DFT results

Within r2SCAN+rVV10, Y6AuBi2 (space group P-62m) is found to have a N(EF) with SOC of 0.59 per eV per atom.
Within N12, LaPd3Ni2 (space group P6/mmm) is found to have a heat of formation of -0.43 eV/atom.
Within r2SCAN, Ba2Mg6Zn (space group C2/m) (remark: metallic, and in good metals electrons carry most of the heat) is found to have a K/μ of 2.22, a speed of sound (longitudinal) of 3.71 km/s, a shear wave velocity of 1.96 km/s, a mean sound velocity vm of 2.20 km/s, a θ_Debye of 211 K and a κ_min of 0.44 W/(m·K).
Sulfur replacing selenium in ullmannite-type BiIrSe (growth conditions giving the lowest defect formation energy) was studied in r2SCAN with HSE06 band edges, where its formation energy at the VBM for charge state 0 equals 0.09 eV.
Ca2Rh3Ge (space group R-3m) was studied in G0W0@r2SCAN, where its hot-electron lifetime at 2 eV (G0W0) equals 6.2 fs, its hot-electron inelastic mean free path at 2 eV calculated with G0W0 equals 3.5 nm, its hot-electron inelastic mean free path at 5 eV calculated with G0W0 equals 0.8 nm, its hot-hole lifetime at 2 eV (G0W0) equals 3.2 fs and its G0W0 hole inelastic mean free path at 2 eV equals 0.8 nm.
Ag2SiTe2Se (space group Cmc2_1) was studied in r2SCAN and r2SCAN+rVV10, where its largest linear electro-optic coefficient equals 6.93 pm/V, its (n³r)_max equals 220 pm/V and its max. EO figure of merit n³r/εr (εr parallel to the field) equals 17.9 pm/V.
Within r2SCAN, SrAuIn4 (space group Cmcm) is found to have an incompressibility of 52 GPa.
K2ReI2Cl4 (space group I4/mmm) was studied in r2SCAN+rVV10 shifted to the HSE06 gap, where its E_onset (direct absorption, α = 1/μm) equals 3.10 eV, its calculated energy difference ΔE (absorption onset minus band gap) equals 0.27 eV, its E_onset (direct absorption, α = 10/μm) equals 3.14 eV, its 589 nm absorption coefficient due to k-conserving transitions equals 0.00 per μm and its ideal PCE at 0.5 μm absorber thickness (direct transitions only) equals 2.7 %.
Y3Ag4InS8 (space group R-3m) was studied in r2SCAN+rVV10, where its electron mass m* in the basal (ab) plane equals 0.21 mₑ and its me*[001] equals 0.34 mₑ.
Li2Ti2CoIrSi2 (space group P-4m2) was studied in HSE06, where its calculated band-gap energy equals 1.75 eV.
Within r2SCAN, MgSiO3 (space group Pna21) is found to have a heat of formation of -3.06 eV/atom. Experimentally, MgSiO3 (enstatite, Pbca) has a formation enthalpy of -3.2063 eV/atom (298 K).
La3Ru2Pd (space group P4/mmm) was studied in r2SCAN, where its n(La 5d) per atom summed over filled states equals 2.2, its centre of gravity of the occupied La 5d states with respect to the Fermi energy equals -2.05 eV, its n(La 4f) per atom summed over filled states equals 0.2, its centre of gravity of the occupied La 4f states with respect to the Fermi energy equals -1.40 eV, its n(Ru 4d) per atom summed over filled states equals 7.4 and its centre of gravity of the occupied Ru 4d states with respect to the Fermi energy equals -1.47 eV.
Within HSE06, zincblende indium monoantimonide (space group F-43m) (+2% axial strain in the [110] direction) (remark: doubtful: the k-mesh, or the interpolation on it, may be too coarse) is found to have a volume of 35.3 Å³ per atom. Experiment gives unstrained InSb (F-43m) a volume of 33.98 Å³/atom (diffraction).
CaLaPd8B2 (space group P6/mmm) was studied in r2SCAN, where its spectral extent of optical hyperbolicity equals 0.00 eV and its average interband ε₂ between 800 and 2500 nm equals 34.
Rb2CdUTe4 (space group P2/m) was studied in r2SCAN+rVV10, where its magnetic moment equals 0.25 μ_B/atom.
UCo2Ge2 (space group I4/mmm) ((001) biaxial strain, ε = +0.8%) was studied in OFR2 (remark: doubtful: the run may have ended in a false, metastable or unconverged electronic or spin state), where its density of states within about 0.2 eV of the Fermi energy equals 0.836 states/eV per atom, its spin polarization near the Fermi level equals 14.21 % and its largest local spin magnetic moment μ_spin equals 1.966 Bohr magnetons.